Simulation summary

When Sc6Ag5Bi in Immm is calculated with r2SCAN meta-GGA, the Sc 3d electron count per atom (filled states) is 1.9, the band center ε_3d − EF of occupied Sc states is -1.82 eV, the Ag 4d electron count per atom (filled states) is 9.7, the band center ε_4d − EF of occupied Ag states is -5.33 eV, the Bi 6s electron count per atom (filled states) is 1.7 and the band center ε_6s − EF of occupied Bi states is -11.99 eV.
Experiment gives CuAlO2 (R-3m) a bulk modulus of 200 GPa (high-pressure X-ray diffraction). We ran r2SCAN meta-GGA on 2H delafossite CuAlO2 and found that its pressure coefficient of the band gap dE_g/dP is 19.3 meV/GPa, its calculated V(dE_g/dV) is -3.49 eV, its calculated direct-gap volume deformation potential aV is 1.36 eV and its bulk modulus is 181 GPa.